Calculated properties

monoclinic CsRbK<sub>2</sub>Au<sub>2</sub>Sb<sub>2</sub> (Pm, #6) was studied in N12-SX, where its calculated electronic band gap equals 1.50 eV.

Within HSE06 hybrid DFT, Sr2PdZn2P3 (P63/mmc) is found to have a calculated electronic band gap of 0.00 eV.

orthorhombic BaCaV<sub>2</sub>Ni<sub>2</sub>Sb<sub>4</sub> (C222, #21) was studied in PBEsol+DMFT, where its calculated electronic band gap equals 0.00 eV.

Within r2SCAN meta-GGA, monoclinic Y4SnSbS2 (P2/m) (-1.6% biaxial strain in the (010) plane) is found to have a calculated electronic band gap of 0.00 eV.

monoclinic Eu<sub>2</sub>NiMnO<sub>6</sub> (P2<sub>1</sub>/c, #14) was studied in HSE06 hybrid DFT, where its calculated electronic band gap equals 2.20 eV.

Experimentally, CsSmGeSe4 (P212121) has a band gap of 2.2 eV. Within HSEsol, CsSmGeSe4 (P212121) (remark: 4f levels left out) is found to have a calculated electronic band gap of 2.56 eV.

monoclinic CaZnSi (C2/m, #12) (lattice fixed to that of CaZnAl) was studied in HSE06 hybrid DFT, where its calculated electronic band gap equals 0.00 eV.

monoclinic Sb<sub>2</sub>BiPTe<sub>2</sub>Se<sub>4</sub> (Cm, #8) was studied in DFT (PBEsol), where its calculated electronic band gap equals 0.31 eV.

Within r2SCAN meta-GGA, VFe2Pd (P4/mmm) is found to have a calculated electronic band gap of 0.00 eV.

C15 PuIr<sub>2</sub> was studied in r2SCAN meta-GGA, where its calculated electronic band gap equals 0.00 eV.

Within an optimally tuned hybrid, tetragonal BeF<sub>2</sub> (I4<sub>1</sub>/a, #88) is found to have a calculated electronic band gap of 14.84 eV.

Within HSE06 hybrid DFT, triclinic CuMgFeRuO<sub>6</sub> (P1, #1) is found to have a calculated electronic band gap of 2.28 eV.

Within r2SCAN+SOC, tetragonal Ca<sub>2</sub>IrNi<sub>3</sub>P<sub>4</sub> (P-4m2, #115) (at 4 GPa) is found to have a calculated electronic band gap of 0.00 eV.

monoclinic GeSiO<sub>4</sub> (P2<sub>1</sub>/c, #14) was studied in r2SCAN+D3(BJ)-ATM, where its calculated electronic band gap equals 4.05 eV.

As measured, ZrO2 (Fm-3m) has a band gap of 5.8 eV (cubic fluorite, indirect). cubic ZrO<sub>2</sub> was studied in HSE06 hybrid DFT, where its calculated electronic band gap equals 4.98 eV.

orthorhombic In<sub>5</sub>P<sub>3</sub>S<sub>3</sub> (Pmm2, #25) was studied in HSE06 hybrid DFT, where its calculated electronic band gap equals 1.73 eV.

monoclinic Hg<sub>2</sub>SeTe (C2, #5) was studied in DFT (PBEsol), where its calculated electronic band gap equals 0.00 eV.

orthorhombic GeSi<sub>5</sub> (C222, #21) was studied in PBEsol0, where its calculated electronic band gap equals 1.58 eV.

When N2 (Pa-3) is measured, the optical gap is 8.5 eV (film, 6 K, VUV absorption). Within DD-RSH-CAM, alpha-nitrogen (N) (ε_[110] = -2.4%, uniaxial) is found to have a calculated electronic band gap of 14.87 eV.

C16H13N3O4 (P-1) was studied in HSE06 hybrid DFT, where its calculated electronic band gap equals 2.61 eV.

tetragonal HfTiN<sub>2</sub>O (I4mm, #107) was studied in HSE06 hybrid DFT, where its calculated electronic band gap equals 2.18 eV.

orthorhombic K<sub>2</sub>AgCaBr<sub>5</sub> (Cmc2<sub>1</sub>, #36) was studied in HSE06 hybrid DFT, where its calculated electronic band gap equals 4.08 eV.

Within vdW-DF3-opt2, orthorhombic PNCl<sub>2</sub> (Cmc2<sub>1</sub>, #36) is found to have a calculated electronic band gap of 4.47 eV.

Within HSE06 hybrid DFT, trigonal CaMgMnN<sub>2</sub> (P3m1, #156) is found to have a calculated electronic band gap of 2.36 eV.